crystal; symmetry; system; experiment; theory; remark; highest-frequency Γ mode without LO–TO splitting [cm-1]
monoclinic HfCaGe2O7; C2, monoclinic; -; -; DFT (r2SCAN); without LO-TO splitting; 893
monoclinic PbBrI; P21/m, monoclinic; biaxial ε∥ = -2%, (100) plane; -; r2SCAN+rVV10; without LO-TO splitting; 129
Mn2InSn; P4/mmm; -; -; DFT (PBEsol); "not the ground state; without LO-TO splitting"; 216
tetragonal Co4Si; I4/m, tetragonal; ε_[001] = -0.5%, uniaxial; -; MACE-MPA-0 (machine-learned potential); without LO-TO splitting; 268
CdAt3; C2; -; -; PET-MAD-S 1.6 (machine-learned potential); without LO-TO splitting; 131
triclinic Mn3ZnO10; P1, triclinic; -; -; r2SCAN+U+rVV10; without LO-TO splitting; 1602
rhombohedral carbonyl sulphide; R3m, rhombohedral; P = 2 GPa; COS (R3m): highest zone-centre phonon 2004 cm⁻¹ (film, 65 K, infrared transmission at normal incidence); DFT-LDA; without LO-TO splitting; 2037
Pd4Au; Immm; +1.5% biaxial strain in the (010) plane, other dimensions held; -; DFT (PBEsol); without LO-TO splitting; 194
rock-salt baria; -; biaxial ε∥ = -1.2%, (001) plane; unstrained BaO (Fm-3m): highest zone-centre phonon 146 cm⁻¹ (infrared TO mode); DFT-LDA; without LO-TO splitting; 138
tetragonal Pt2SrSiGe; I4mm, tetragonal; -; -; MACE-MPA-0 (machine-learned potential); without LO-TO splitting; 264
trigonal TiW2SiC4; P3m1, trigonal; biaxial ε∥ = +2%, (0001) plane; -; hybrid DFT (HSE06); without LO-TO splitting; 707
monoclinic CdSrB2O5; C2/c, monoclinic; -; -; DFT (r2SCAN); without LO-TO splitting; 1415
trigonal PbSi2CGe2; P3m1, trigonal; biaxial ε∥ = +3%, (11-20) plane; -; DFT (PBEsol); without LO-TO splitting; 687
HfZrMoCo; P4mm; on the lattice of HfZrMoRh; -; MACE-MPA-0 (machine-learned potential); without LO-TO splitting; 187
Ag2MgSnSe4; I-4; -; -; r2SCAN+rVV10; without LO-TO splitting; 284
orthorhombic TaHfWC3; Imm2, orthorhombic; -; -; PET-OMAD-S (machine-learned potential); without LO-TO splitting; 671
trigonal SnCdF6; P312, trigonal; using the MgSnF6 cell parameters; -; r2SCAN+D3(BJ); without LO-TO splitting; 649
rhombohedral AgNaF2; R-3m, rhombohedral; -; -; DFT (PBEsol); without LO-TO splitting; 469
tetragonal Mo5As4; I4/m, tetragonal; -; -; DFT (r2SCAN); without LO-TO splitting; 323
hexagonal ZnPtSc; P-62m, hexagonal; -; -; DFT (PBEsol); without LO-TO splitting; 231
CaV2O6; C2/c; -; CaV2O6 (C2/m): highest zone-centre phonon 958 cm⁻¹ (powder, Raman spectroscopy); DFT (r2SCAN); without LO-TO splitting; 987
rhombohedral RuSc2PbO6; R3, rhombohedral; biaxial ε∥ = -1%, (0001) plane; -; SevenNet-l3i5 (machine-learned potential); without LO-TO splitting; 580
rhombohedral GaZnSbS; R3m, rhombohedral; -; -; PET-OMat-S (machine-learned potential); without LO-TO splitting; 286
Ti2Ni-type CoHf2; -; -; -; DFT (r2SCAN); "has imaginary modes; without LO-TO splitting"; 185
PbAg2Se2; P-3m1; -; -; DFT (r2SCAN); without LO-TO splitting; 162
wakefieldite (yttrium vanadate); -; -4.5% equibiaxial strain in (001), other strain components zero; unstrained YVO4 (I41/amd): highest zone-centre phonon 891 cm⁻¹ (powder, FT-Raman); DFT (r2SCAN); without LO-TO splitting; 1001
orthorhombic Sn2PtCdO6; Cmmm, orthorhombic; -; -; DFT (PBEsol); without LO-TO splitting; 704
OsPdSb; F-43m; -; -; DFT (r2SCAN); without LO-TO splitting; 220
HfMn6Ge6; P6/mmm; -; -; DFT (r2SCAN); without LO-TO splitting; 359
Cu3Au-type Cu3Pt; -; -; -; DFT (r2SCAN); without LO-TO splitting; 234
orthorhombic Ag3NaO2; Ibam, orthorhombic; -; -; DFT (r2SCAN); without LO-TO splitting; 502
Nd4MnOSe6; P63mc; -; -; DFT (r2SCAN); without LO-TO splitting; 385